DFT results

compound	symmetry	case	functional	remark	result	measured
Mo3Fe8Ru	P3m1	-	DFT-r2SCAN	-	single-crystal elastic constant C11 317 GPa; single-crystal elastic constant C12 123 GPa; single-crystal elastic constant C13 126 GPa; single-crystal elastic constant C33 318 GPa; single-crystal elastic constant C44 79.2 GPa; single-crystal elastic constant C14 0.6 GPa	-
PbAl12O19	P63/mmc	-	DFT-HSE06	-	calculated direct band gap 5.89 eV; calculated SOC-corrected band gap 5.17 eV; calculated min. direct gap (incl. SOC) 5.28 eV	-
GePSe	Pnna	-	HSE06+D3	-	magnetic moment 0.00 Bohr magnetons per atom	-
Na2BeGe2O6	Fdd2	-	DFT-HSE06	-	calculated VBM–CBM gap 5.43 eV	-
glassy Zr33.33O66.67	-	nickel at an interstitial site, mean value for the sites sampled	DFT-HSE06	this method failed its lab check; a learned potential made the glass	effective Hubbard correlation energy U of the defect in the +2 charge state 2.21 eV; effective Hubbard correlation energy U of the defect in the +1 charge state 1.28 eV	-
beta-PdBi2	-	-	r²SCAN+rVV10	-	largest phonon frequency in the Brillouin zone 112 cm-1; first moment of the normalized phonon density of states 70 cm-1; first-moment Debye temperature 135 K; max. phononic bandgap width 0 cm-1; vibrational zero-point energy 13.1 meV atom⁻¹; mass-specific isochoric heat capacity at 298 K 0.141 J g⁻¹ K⁻¹	Debye temperature = 136 K (calorimetric, low-temperature specific heat)
K2CeScS4	P2/m	-	DFT-HSE06	-	calculated VBM–CBM gap 2.52 eV	-
NaPmMgBr6	P-31c	-	r²SCAN+rVV10	-	m_e* (∥ ab) 1.6 mₑ; conduction-band effective mass along c 20 mₑ	-
Na3WF7	Cm	-	r²SCAN+U	-	d_NN(W–F) 2.00 angstrom; d_NN(Na–F) 2.23 angstrom	-
CaInGe	C2/m	-	DFT-r2SCAN	-	resistivity × MFP, worst axis 57.3 ×10⁻¹⁶ Ω m²	-
VAg3	I4/mmm	-	DFT-r2SCAN	not the ground state	density 9.087 g cm⁻³; mean nearest-neighbour distance 2.890 angstrom; a-axis length 4.087 angstrom; average Ag-site bond length (12 nearest neighbors) 2.892 angstrom	-
Mg2IrGa	P63/mmc	-	DFT-r2SCAN	-	heat of formation -0.51 eV atom⁻¹	-
Y2CuGe4O12	P-1	at 600 K	DFT-r2SCAN	-	median free path of the heat carriers 9.0 nm; median velocity of the phonons responsible for heat conduction 2.8 km/s; median lifetime of heat-carrying phonons 2.9 ps	-
Ca2SnSe4	Cmmm	-	DFT (LDA)	-	calculated VBM–CBM gap 0.26 eV	-
Au4Pd4Ge	I4/mmm	-	DFT-PBEsol	-	heat of formation -0.14 eV atom⁻¹	-
Ba2InGa2	C2/c	-	DFT-r2SCAN	-	plasma energy ħω_p 2.47 eV; v_F,rms 3.54 ×10⁵ m/s; bulk resistivity × electron mean free path 31.6 ×10⁻¹⁶ Ω m²; lowest plasma frequency ω_p 1.70 eV; maximum plasma frequency 3.46 eV; resistivity–mean free path product along the best axis 18.5 ×10⁻¹⁶ Ω m²	-
MnNiZn2	Fm-3m	-	DFT-r2SCAN	-	interband ε_2 at 3 eV 12; interband ε_2 at 5 eV 5.3	-
ZnZr4N2S	P-6m2	-	DFT-r2SCAN	-	asymmetry parameter of the electric field gradient at S 0.00; magnitude of the S quadrupole coupling constant 6.69 MHz; highest zero-field quadrupole resonance frequency of the S nuclei 3.34 MHz	-
half-Heusler ErPdBi	-	-	DFT-HSE06	-	magnetic moment 1.00 Bohr magnetons per atom	-
La4Ge3	I-43d	electrons in the conduction band	r²SCAN + spin-orbit coupling	The undoped crystal's own electrons and holes change the coefficient by 10 μV/K or more up to 10²⁰ per cm³ at 300 K, up to 10²⁰ at 600 K and up to 10²¹ at 900 K, and the second set's often at heavier doping and lower temperature too. Those values, of which some even have their sign reversed, hang on the overlap, and on giving electrons and holes the same relaxation time. r2SCAN can close a real gap. HSE06 gives these bands no gap	thermopower at room temperature for a doping level of 1e+18 cm⁻³ -11 uV/K; thermopower at room temperature for a doping level of 1e+19 cm⁻³ -43 uV/K; thermopower at room temperature for a doping level of 1e+20 cm⁻³ -80 uV/K; thermopower at room temperature for a doping level of 1e+21 cm⁻³ -78 uV/K	-
Bi4Se3S3	Pmc21	-	r²SCAN+rVV10	-	Bader volume averaged over Bi sites 23.6 Å³; Bader volume averaged over Se sites 29.8 Å³; Bader volume averaged over S sites 27.4 Å³	-
KRuP	P4/nmm	-	r²SCAN+rVV10	-	Fermi-level DOS projected onto Ru 4d orbitals (per eV per Ru atom) 0.48; Fermi-level DOS projected onto P 3p orbitals (per eV per P atom) 0.25	-
GeIrSe	P21	-	DFT-r2SCAN	-	CBM effective mass 1.70 mₑ	-
RbCuThS3	Cmcm	-	r²SCAN+rVV10	-	calculated min. direct gap (incl. SOC) 2.24 eV	-
Rb2NaYBr6	P21/c	-	r²SCAN+rVV10	-	E_hull 0.0 meV atom⁻¹; energy of cohesion 3.66 eV atom⁻¹; density 3.76 g cm⁻³	-
W2SSeTe2	P3m1	phosphorus at the sulfur position, site fraction 1/4	rev-vdW-DF2	-	substitution energy E_sub 1.32 eV	-
BaLa5Ga3	P-1	-	DFT-r2SCAN	-	volume 33.9 A^3/atom	-
OsBr5Cl	P-1	-	r²SCAN+rVV10	-	principal component of the electric field gradient at the chlorine site 15.7 ×10²¹ V/m²; asymmetry parameter of the electric field gradient at Cl 0.49; magnitude of the Cl quadrupole coupling constant 31.0 MHz; highest zero-field quadrupole resonance frequency of the Cl nuclei 16.1 MHz	-
BaGeSiS4	P21/m	potassium at the barium position	DFT-HSE06	further charges may be stable	(0/1-) acceptor level above the valence band 0.58 eV; (0/1-) acceptor level below the conduction band 2.81 eV	-
Ba2MnTeO6	Fm-3m	-	r²SCAN+U	-	principal component of the electric field gradient at the barium site -0.025 ×10²¹ V/m²; magnitude of the Ba quadrupole coupling constant 0.140 MHz; highest zero-field quadrupole resonance frequency of the Ba nuclei 0.070 MHz; asymmetry parameter of the electric field gradient at Mn 0.00	-
YScPt2Ga4	Amm2	(100) surface, ending in half a plane of YPt over Ga	DFT-r2SCAN	-	outward relaxation of surface Y atoms relative to the slab center -0.34 angstrom; outward relaxation of surface Pt atoms relative to the slab center -0.73 angstrom	-
MgGeS3	C2/m	-	r²SCAN+rVV10	-	⟨q_Bader⟩(Mg) 1.69 e; ⟨q_Bader⟩(Ge) 1.42 e; ⟨q_Bader⟩(S) -1.04 e	-